DFT results

- PtNiTeO$_6$ (space group P4$_2$nm): r²SCAN+U Curie–Weiss temperature -59 K
- CrCu$_2$Te$_4$ (space group I-42m): DFT (r2SCAN) Curie–Weiss temperature -689 K
- VHfO$_4$ (space group C2/m): r²SCAN+U Curie–Weiss temperature 14 K
- MoO$_5$P (space group Fdd2): r²SCAN+U (remark: Some of its fitted couplings may be false, so none of these values can be relied on) Curie–Weiss temperature -4.9 K [measured: MoO5P (P4/n): Curie-Weiss temperature -4 K (give or take 1, in the basal plane, from the magnetic susceptibility, on a single crystal)]
- BaCuO2 (space group P3121): r²SCAN+U Curie–Weiss temperature 39 K
- VFeO$_4$ (space group P-1): r²SCAN+U+rVV10 Curie–Weiss temperature -74 K
- TcBr$_3$Cl (space group Cc): r²SCAN+rVV10 Curie–Weiss temperature -48 K
- AlCo$_2$Y$_6$ (space group Immm): DFT (r2SCAN) Curie–Weiss temperature 477 K
- InMnLaSe$_3$ (space group Pnma): DFT (r2SCAN) Curie–Weiss temperature -295 K
- Rb3ReF8 (space group P63mc): DFT (r2SCAN) Curie–Weiss temperature 0.015 K
- Cs2KMnF6 (space group I4/mmm): r²SCAN+U Curie–Weiss temperature -0.21 K [measured: Curie-Weiss temperature -5 K (powder, magnetic susceptibility)]
- Cu$_2$Ge$_3$O$_8$ (space group C2/m): r²SCAN+U Curie–Weiss temperature -10 K
- Cr$_3$P (space group Pm-3n): DFT (r2SCAN) (remark: With all its spins parallel, the crystal lies 0.16 meV per spin above this order in r2SCAN, which is far less than in the model. So its spins don't follow the model, and none of these values can be relied on) Curie–Weiss temperature -133 K
- Ni(NO3)2·6H2O (space group P-1): r²SCAN+U+rVV10 Curie–Weiss temperature -0.58 K
- NaGdP2S6 (space group P-1): DFT (r2SCAN) Curie–Weiss temperature 1.3 K